Computed values

crystal & space group & case & theory & result & experiment \\
\hline
SrAuO2 & C2/m, #12 & -1% uniaxial strain parallel to [010] & hybrid DFT (HSE06) & calculated minimum direct energy gap 3.043 eV; E_strain 0.838 meV/atom; longitudinal stress in uniaxial tension (+) or compression (−) -1.535 GPa & - \\
HfPtS4 & P-3m1, #164 & biaxial ε∥ = -2%, (0001) plane & rVV10 & calculated minimum direct energy gap 1.297 eV & - \\
ordered In0.5Ga0.25Al0.25N & P-42m, #111 & (001) biaxial strain, ε∥ = -3%, ε⊥ = 0 & HSE12s & calculated minimum direct energy gap 2.312 eV & - \\
stannite Cu2ZnGeSe4 & - & under +5.4% shear between [001] and [100] & CAM-B3LYP & calculated minimum direct energy gap 3.322 eV; E_strain 9.077 meV/atom; τ_shear 2.401 GPa & unstrained Cu2ZnGeSe4 (I-4): band gap 1.38 eV (powder, diffuse reflectance) \\
ordered In0.6Al0.4P & Cm, #8 & (010) facet, 6.1 Å thick layer & HSEsol & calculated minimum direct energy gap 1.459 eV & In0.6Al0.4P (alloy, P63mc): band gap 2.23 eV (nanostructure, 300 K, photoluminescence) \\
Li2AlH5 & P4/mmm, #123 & - & GW (G₀W₀@r2SCAN) & calculated minimum direct energy gap 4.477 eV & - \\
Ge6H22N2O6P2 & P21/c, #14 & - & HSE06+D3(BJ) & calculated minimum direct energy gap 4.753 eV & - \\
InAl5As5Sb & Cm, #8 & +0.8% uniaxial strain parallel to [010] & B1WC & calculated minimum direct energy gap 1.755 eV & - \\
ordered Al0.5Ga0.5N & P3m1, #156 & +2.4% strain along [11-20], no Poisson relaxation & hybrid DFT (HSE06) & calculated minimum direct energy gap 3.571 eV; directionally averaged hole effective mass (harmonic mean) 0.656 m0 & - \\
In3Al3P4As2 & P3m1 & +3% biaxial strain in the (0001) plane, other dimensions held & DD-r2SCANH & calculated minimum direct energy gap 1.658 eV & - \\
ordered Mg0.25Zn0.75S0.75Se0.25 & Amm2, #38 & biaxial ε∥ = -3%, (001) plane & MGGAC & calculated minimum direct energy gap 3.157 eV & - \\
CaS3 & Aea2 & - & vdW-DF3-opt2 & calculated minimum direct energy gap 0.713 eV & - \\
CaGa2As2O7 & R32, #155 & - & RS-DDH & calculated minimum direct energy gap 6.745 eV & - \\
orthorhombic SiS2 & - & - & HSE06+D3 & calculated minimum direct energy gap 4.499 eV & - \\
monoclinic BaCO3 & - & - & DFT (r2SCAN) & calculated minimum direct energy gap 5.156 eV & - \\
KTaF6 & P42/mcm, #132 & - & hybrid DFT (HSE06) & calculated minimum direct energy gap 8.562 eV & - \\
BiInS3 & P21/m, #11 & - & hybrid DFT (HSE06) & calculated minimum direct energy gap 2.320 eV & BiInS3 (Pnma): band gap 1.3 eV (film, 500 nm, optical absorption) \\
Bi3AsSe6 & R3m, #160 & (0001) biaxial strain, ε∥ = +2%, ε⊥ = 0 & r2SCAN+D3(BJ) & calculated minimum direct energy gap 0.323 eV & - \\
SnPt3S4Se4 & Cm, #8 & 2D slab, 1-layer-thick film & optB88-vdW & calculated minimum direct energy gap 1.167 eV & - \\
Na2InYIBr5 & P1, #1 & in the unit cell of Na2InSbIBr5 & r2SCANh & calculated minimum direct energy gap 4.073 eV & - \\
C8H6F3NO & P-1 & - & evGW@r2SCAN & calculated minimum direct energy gap 6.945 eV & - \\
In3GaAl2P6 & Pmm2, #25 & - & hybrid DFT (HSE06) & calculated minimum direct energy gap 2.295 eV & - \\
HfGeO4 & I-4m2, #119 & in the unit cell of HfSnO4 & hybrid DFT (HSE06) & calculated minimum direct energy gap 3.901 eV & - \\
CuIn3As2S2 & P-4m2, #115 & - & hybrid DFT (HSE06) & calculated minimum direct energy gap 0.666 eV & - \\
Pb5CdSe3Te3 & P3m1, #156 & biaxial ε∥ = -1.5%, (11-20) plane & DFT (r2SCAN) & calculated minimum direct energy gap 0.853 eV & - \\
AgCd2InO4 & I-42m, #121 & - & hybrid DFT (HSE06) & calculated minimum direct energy gap 0.788 eV; directionally averaged hole effective mass (harmonic mean) 0.656 m0 & - \\
Ca2MgPAs & Cmc21, #36 & - & hybrid DFT (HSE06) & calculated minimum direct energy gap 2.265 eV & - \\
PdP2S6 & C2, #5 & 2D slab, 2 monolayers & HSE06+D3 & calculated minimum direct energy gap 1.718 eV; directionally averaged hole effective mass (harmonic mean) 0.581 m0 & - \\
IrSbP & P21/c, #14 & biaxial ε∥ = +0.8%, (001) plane & DFT-PBEsol & calculated minimum direct energy gap 0.967 eV & - \\
β-PbO & Pbcm & - & DD-RSH-CAM & calculated minimum direct energy gap 3.564 eV & PbO (P4/nmm): smallest direct gap 2.84 eV (300 K, optical absorption) \\
SrCoO6I & P312, #149 & - & hybrid DFT (HSE06) & calculated minimum direct energy gap 4.403 eV & - \\
Cs2PtF4Cl2 & I4/mmm, #139 & +1% uniaxial strain parallel to [001] & MN12-SX & calculated minimum direct energy gap 3.852 eV & - \\